Calculated properties

tetragonal La2MgIr3As4 [P-4m2]; r2SCAN; electrons per atom (filled shells, La 5d) 2.2; band centre from the Fermi level (filled shells, La 5d) -2.88 eV; electrons per atom (filled shells, La 4f) 0.2; band centre from the Fermi level (filled shells, La 4f) -1.78 eV; electrons per atom (filled shells, Ir 5d) 8.0; band centre from the Fermi level (filled shells, Ir 5d) -2.95 eV
La2PdAl4Ge2 [I4/mmm]; r2SCAN; formation energy -0.7 eV per atom
cubic Mn3Al2Si3O12 [Ia-3d]; SCAN; isotropic shear modulus 94.1 GPa; isotropic Young's modulus 240 GPa; isotropic Poisson's ratio 0.276; elastic constant C11 308 GPa; elastic constant C12 113 GPa; elastic constant C13 113 GPa [observed: shear modulus = 96.3 GPa (Brillouin scattering), Poisson's ratio = 0.274 (garnet, single crystal, 298 K, Hill average of single-crystal constants, resonance), C11 = 309.5 GPa (spessartite, garnet, single crystal, 298 K, 95 mol% spessartite), C12 = 114 GPa (295 K, Brillouin scattering)]
orthorhombic NH4Be(NH3)F3·NH3 [P212121]; r²SCAN+rVV10; electron mass (along a) 0.56 m_e; electron mass (along c) 0.56 m_e; electron mass (along b) 0.59 m_e
cubic Zr4C3N [Pm-3m]; r2SCAN; permittivity at 633 nm (ε1) 5.0; permittivity at 633 nm (ε2) 9.4
rhombohedral Ba8RhPt3 [R-3m]; r²SCAN+rVV10; plasma frequency 2.48 eV; rms Fermi velocity 4.83 ×10⁵ m/s; resistivity times mean free path 39.7 ×10⁻¹⁶ Ω m²; lowest plasma frequency 2.25 eV; highest plasma frequency 2.58 eV; resistivity times mean free path along best axis 37.3 ×10⁻¹⁶ Ω m²
tetragonal Sr4BiAsO (101) surface [I4mm]; r²SCAN+rVV10; surface energy 0.8 J/m²
hexagonal EuPd2Cu3 [P6/mmm]; r2SCAN; formation energy -0.4 eV per atom
orthorhombic Ta3Cu [Cmmm]; r2SCAN; field gradient Vzz (Cu) -4.25 ×10²¹ V/m²; field gradient's asymmetry (Cu) 0.59; quadrupole coupling size (Cu) 22.6 MHz; highest NQR line (Cu) 11.9 MHz
YBi2O4Cl [P4/mmm]; HSE06; electronic permittivity 4.84; refractive index 2.20; birefringence 0.147; reflectance below the gap 0.141; electronic polarisability 17.9 Å³ per formula unit
Eu3GaO6 [Cmc21]; HSE06; calculated least direct gap 3.22 eV
Sc5SeS4 [Immm], (010) surface, ending in Sc5SeS4 over Sc5SeS4; r2SCAN; outer atoms move out from slab middle (Sc) -0.19 Å; outer atoms move out from slab middle (Se) 0.41 Å; outer atoms move out from slab middle (S) 0.15 Å
A15 V3Al; HSE06; volume 14 Å³ per atom
hexagonal YNbN2 [P63/mmc]; optB86b-vdW; volume 12 Å³ per atom
orthorhombic YNiZn [Pnma]; r2SCAN; mean Bader charge (Y) 1.57 e; mean Bader charge (Ni) -1.15 e; mean Bader charge (Zn) -0.43 e
tetragonal Li2InGaSe4 [I-4]; PET-OMat-S (machine-learned potential); shear modulus (Hill average) 16.22 GPa; Young's modulus (Hill average) 41.81 GPa; elastic constant C11 46.29 GPa; elastic constant C12 23.20 GPa; elastic constant C13 27.58 GPa; elastic constant C33 49.03 GPa
monoclinic Ca4Pd4Ge3 [C2/c]; r2SCAN; mean Bader charge (Ca) 1.38 e; mean Bader charge (Pd) -0.96 e; mean Bader charge (Ge) -0.56 e
monoclinic Mg2RhSi2 [C2/m]; r2SCAN; field gradient Vzz (Rh) -6.97 ×10²¹ V/m²; field gradient's asymmetry (Rh) 0.15
monoclinic Sc2TiSe4 [C2/m]; r2SCAN; mean Bader charge (Sc) 1.76 e; mean Bader charge (Ti) 1.44 e; mean Bader charge (Se) -1.24 e
Ti2NiIr [Fmmm]; r2SCAN; reflectance (450 nm) 52 %; reflectance (550 nm) 46 %; reflectance (633 nm) 46 %; reflectance (650 nm) 47 %
hexagonal NdAuGe [P63mc]; r2SCAN; colour CIELAB (L*) 78; colour CIELAB (a*) 3; colour CIELAB (b*) 11; colour CIELAB (C*) 12
tetragonal CaNiIrGa2 [I-4m2]; r2SCAN; nearest neighbours (Ir–Ga) 2.42 Å; nearest neighbours (Ni–Ga) 2.42 Å; nearest neighbours (Ca–Ga) 3.15 Å
monoclinic magnesium metastannate [P21/m], uniaxial strain ∥ [010]: -2.4%, transverse dimensions constant; HSE06; lowest optical phonon at the zone centre (negative if imaginary) 95.45 cm⁻¹
LaAs0.25V0.75O4 [P21/c], random substitutional alloy; r2SCAN; mean nearest neighbour distances (V–O) 1.71 Å; mean nearest neighbour distances (As–O) 1.69 Å
Rh2VSi [I4/mmm]; r2SCAN; plasma frequency 3.17 eV; rms Fermi velocity 2.85 ×10⁵ m/s; resistivity times mean free path 17.7 ×10⁻¹⁶ Ω m²; lowest plasma frequency 2.50 eV; highest plasma frequency 4.20 eV; resistivity times mean free path along best axis 12.8 ×10⁻¹⁶ Ω m²
trigonal Ba2In6Sn [P-3m1]; r2SCAN; states at Fermi level with spin-orbit coupling 0.41 per eV per atom
tetragonal Cu7Ag [P4/mmm]; r2SCAN; rms displacement at 298 K (Cu, c) 0.087 Å; rms displacement at 298 K (Cu, perpendicular to c) 0.087 Å; rms displacement at 298 K (Ag, c) 0.106 Å; rms displacement at 298 K (Ag, perpendicular to c) 0.078 Å
hexagonal MgAlB4 [P6/mmm], superlattice with a 2 + 2 repeat; r²SCAN+rVV10; density of states within about 0.4 eV of the Fermi level 0.098 states/eV per atom
V5Si3 [I4/mcm]; r2SCAN; permittivity at 633 nm (ε1) 0.71; permittivity at 633 nm (ε2) 21
FrVI3 [P63/mmc]; r²SCAN+U+rVV10 shifted to the HSE06 gap; refractive index at long wavelengths 1.99; electronic permittivity 3.95; refractive index at 589 nm 2.04; birefringence at long wavelengths 0.027; birefringence at 589 nm 0.032; Abbe number 24
tetragonal LaCoGe3 [I4mm], biaxially strained by -1% in the (001) plane; r2SCAN; strain normal to the (001) plane 0.686 %
tetragonal RhNiP (100) surface [P4/nmm], slab thickness = 5.2 Å; r²SCAN+rVV10; work function 5.0 eV